Computed values

According to r2SCAN, BaCO3 (space group No. 186) has an average volume per atom of 15.1 Å^3/atom. Experiment gives BaCO3 (Pnma) a volume of 15.19 Å³/atom (diffraction). According to PET-OMAD-S (machine-learned potential), Be (space group No. 194) (1.5 GPa) has an average volume per atom of 7.7 Å^3/atom. Measurements on Be (P63/mmc) at ambient pressure find a volume of 8.11 Å³/atom (diffraction). According to TASK, AgGaSiSe4 (space group No. 1) has a computed E_g^dir − E_g (TASK) of 0.05 eV. At the HSE06 level, Cs2AgCl4 (space group No. 139) shows a computed electronic band gap of 0.00 eV. According to r2SCAN, Rb3Bi2Br9 (space group No. 1) has a net magnetization of 0.00 μ_B/atom. At the r2SCAN level, PbAl2O4 (space group No. 40) (temperature: 300) shows a lattice thermal conductivity along the most conductive direction at room temperature (BTE, r2SCAN) of 2.94 W/mK, a smallest eigenvalue of the κ_L tensor at room temperature (r2SCAN-BTE) of 1.92 W/mK, a κ_L anisotropy (max/min) at room temperature from the r²SCAN phonon BTE of 1.53, a directionally averaged lattice thermal conductivity κ_l at room temperature for a monoisotopic composition (Peierls–Boltzmann equation, r2SCAN) of 2.36 W/mK, a mean relative phonon linewidth at room temperature (r2SCAN) of 2.8 % and a relative coherence contribution to the lattice thermal conductivity at room temperature (r2SCAN) of 15 %. At the PBE+D3 level, rock-salt LaSb shows an average v_F of 5.072 10⁵ m/s, a direction-averaged ω_p of 1.604 eV and a bulk resistivity × MFP, directional mean of 99.21 10⁻¹⁶ Ω m². According to r²SCAN+rVV10, Sb2O2ICl (space group No. 8) has a computed E_g^dir of 2.77 eV. According to r²SCAN+rVV10, RuPo2 (space group No. 205) has a computed electronic band gap of 0.18 eV. According to optB88-vdW, a sheet of alpha-MoO3 (space group Pnma) (2 layers) has a cleavage energy E_cl of 0.49 J/m2. According to HSE06, Na5NbO5 (space group C2/c) has a computed electronic band gap of 4.18 eV. According to PBEsol, ScInN2 (space group No. 156) has an average volume per atom of 14.7 Å^3/atom. At the LDA level, face-centered cubic Ag (remark: doubtful) shows a D(E) averaged from about 0.2 eV below to about 0.2 eV above E_F of 0.264 states/eV per atom. According to r2SCAN, Tc3Al (space group No. 225) has a crystal density of 9.43 g cm⁻³, a decomposition energy (negative if stable) of 174 meV/atom, an atomisation energy per atom of 5.76 eV/atom and a density of states at the Fermi energy of 0.98 per eV per atom. According to PBE, ZnHgSe2 (space group No. 156) has a lowest Γ-point phonon frequency excluding acoustic modes (imaginary reported as negative) of 32.00 cm⁻¹. At the r²SCAN+rVV10 level, Tl2HfCl6 (space group No. 225) shows a B_0 of 23 GPa.